ZnCu$_2$SiSe$_4$ [I$\bar{4}$2m, tetragonal], T = 600 K; r2SCAN meta-GGA; size of cubic forces relative to harmonic forces in per cent for classical thermal motion: 29; 4ph percentage of the scattering rate of heat-carrying modes: 24; coherences' conductivity κ$_C$ as a percentage of total lattice thermal conductivity: 7
HfO$_2$ (hafnium oxide) [Pca2$_1$, orthorhombic], defect pair of Hf-site Si and Hf-site Y; PBE0; E(−/0) - E$_{VBM}$: 1.43 eV; E(3−/−) - E$_{VBM}$: 5.62 eV
IrCu2 [P-3m1]; r2SCAN meta-GGA; imaginary part of the dielectric constant due to interband transitions at 3 eV: 13; imaginary part of the dielectric constant due to interband transitions at 5 eV: 5.9
intermetallic Mg$_5$Sc$_4$ [I4/mmm, tetragonal], Mg-site In (next to 8 Mg and 4 Sc), 20% In doping; r2SCAN meta-GGA; DOS near E$_F$ (about ±0.4 eV): 0.821 states/eV per atom
Pmn21 Cu3PSe4(010) on P-3m1 ZrS2(0001); r2SCAN+rVV10 with HSE06 band edges; band offset VBM(film) − VBM(substrate): 0.938 eV; band offset CBM(film) − CBM(substrate): 0.338 eV
LaY5Ag6 [Cmmm]; r2SCAN meta-GGA; shear modulus G: 27.4 GPa; modulus of elasticity in tension: 72.6 GPa; Poisson's ratio (μ): 0.32; mass per unit volume: 6.95 g cm⁻³; modulus of hydrostatic compression: 68.7 GPa; universal anisotropy index A^U: 0.09
vacancy-ordered double perovskite SnRb$_2$Br$_6$; r2SCAN+rVV10; elastic stiffness C11: 24.7 GPa; elastic stiffness C12: 13.2 GPa; elastic stiffness C44: 12.1 GPa; vs expt.: C11 19 GPa (Brillouin scattering / ultrasonics), C12 10.4 GPa (Brillouin scattering / ultrasonics), C44 8.4 GPa (Brillouin scattering / ultrasonics)
intermetallic Cu$_7$Ag [Cmmm, orthorhombic]; r2SCAN meta-GGA; Bader partial charge averaged over Cu sites: 0.02 e; Bader partial charge averaged over Ag sites: -0.13 e
HfTi$_5$N$_6$ (hafnium titanium nitride) [C2/m, monoclinic]; r2SCAN meta-GGA; L* (CIELAB colour): 89; redness (a*): -7; CIE 1976 b* coordinate: 50; chroma (C*$_{ab}$): 50
Ca2BiGaO6 [P21/c], La on Ca's site; r2SCAN with HSE06 band edges (remark: further charges may be stable); E$_{CBM}$ - E(0/+): 0.02 eV
LaCs$_3$Sb$_2$Te$_6$ [C2/m, monoclinic], 121Sb Mössbauer effect; r2SCAN+rVV10; δ(Sb) relative to InSb: -7.23 mm/s; Sb quadrupole interaction eQV_zz: 0.82 mm/s; antimony electric field gradient (V$_{zz}$): -1.87 ×10²¹ V/m²; quadrupole asymmetry parameter for antimony: 0.01
MgGeF$_6$ [R$\bar{3}$, rhombohedral], T = 300 K; r2SCAN meta-GGA; 50% quantile of the κ$_L$-weighted phonon frequency distribution for a 100 nm grain size: 83 cm⁻¹; 90% quantile of the κ$_L$-weighted phonon frequency distribution for a 100 nm grain size: 305 cm⁻¹
Sm2RuGe2 [C2/m]; r2SCAN meta-GGA; elastic stiffness C11: 141 GPa; elastic stiffness C12: 70.4 GPa; elastic stiffness C13: 46.8 GPa; elastic stiffness C22: 162 GPa; elastic stiffness C23: 65.8 GPa; elastic stiffness C33: 178 GPa
2D heterostructure MoTe$_2$/WSeS; r2SCAN+rVV10 with HSE06 band edges; band offset CBM(top layer) − CBM(bottom layer): 0.244 eV
TaNbWMo [P4/nmm]; HSE06 hybrid DFT; DOS near E$_F$ (about ±0.4 eV): 0.629 states/eV per atom
KSePS [Cc, monoclinic]; AM05 (remark: doubtful); hole effective mass (harmonic mean over directions): 1.852 m_0
intermetallic ScZrRu [Ima2, orthorhombic]; r2SCAN meta-GGA; L* (CIELAB colour): 78; redness (a*): 1; CIE 1976 b* coordinate: -1; chroma (C*$_{ab}$): 1
CsInS2 [C2/c]; r2SCAN+rVV10; shortest In–S bond length: 2.46 Å; shortest Cs–S bond length: 3.50 Å
SrYCoO4 [Aem2]; HSE06 hybrid DFT; calculated energy gap: 3.02 eV
intermetallic LaAuGa [P$\bar{6}$m2, hexagonal]; r2SCAN meta-GGA (remark: metallic, and in good metals electrons carry most of the heat); B/G ratio: 2.38; longitudinal sound velocity: 3.60 km s⁻¹; S-wave velocity V$_S$: 1.87 km s⁻¹; mean sound velocity v$_m$: 2.09 km s⁻¹; θ$_{Debye}$: 217 K; κ$_L$,min: 0.50 W/(m·K)
HfZr4Ag [P4/mmm]; DFT (PBEsol); lowest Γ-point phonon frequency excluding acoustic modes (imaginary reported as negative): 56.66 cm⁻¹
PbTa$_2$V$_2$O$_{11}$ (lead tantalum vanadium oxide) [R$\bar{3}$m, rhombohedral]; r2SCAN meta-GGA; shortest V–O bond length: 1.63 Å; shortest Ta–O bond length: 1.90 Å; shortest Pb–O bond length: 2.65 Å
BaCa$_2$Ti$_2$O$_7$ (barium calcium titanium oxide) [I4/mmm, tetragonal]; r2SCAN meta-GGA (remark: has imaginary modes; without LO-TO splitting); highest phonon wavenumber at q = 0 (without LO–TO splitting): 703 cm⁻¹
Sr3(BO3)2 [Pnnm]; r2SCAN meta-GGA; wavenumber ν̃ of the most intense IR line: 1233 cm⁻¹; intensity of the strongest IR band: 2416 km/mol; sum of IR intensities: 7356 km/mol; highest polar longitudinal optical phonon frequency: 1342 cm⁻¹